{"compound": "BiSeY", "space_group": "#129", "method": "r2SCAN+rVV10", "ρ [g/cc]": 7.81, "energy relative to the most stable decomposition products [meV per atom]": 48, "atomisation energy per atom [eV per atom]": 4.62, "total density of states (TDOS) at E_F [per eV per atom]": 0.09}
{"compound": "Fe3Mn", "space_group": "#194", "method": "PBE", "maximum local magnetic moment [μB]": 2.04, "magnetisation μ_0M [T]": 0.16, "absolute value of the spin polarization at E_F [%]": 34}
{"compound": "brucite H2MgO2", "system": "+3.6% shear strain between [11-20] and [1-100]", "method": "PBE+D3(BJ)", "modulus of rigidity (Hill average) [GPa]": 42.38, "VRH Young's modulus [GPa]": 101.7, "strain energy [meV per atom]": 1.893, "tangential stress [GPa]": 2.116, "ν_VRH": 0.200, "observed": "unstrained H2MgO2 (P-3m1): shear modulus = 33.4 GPa (Brillouin elastic constants)"}
{"compound": "Cd3Na2O4", "space_group": "#8", "method": "HSE06", "calculated minimum direct band gap [eV]": 1.58, "ρ [g/cc]": 5.18, "energy relative to the most stable decomposition products [meV per atom]": 57}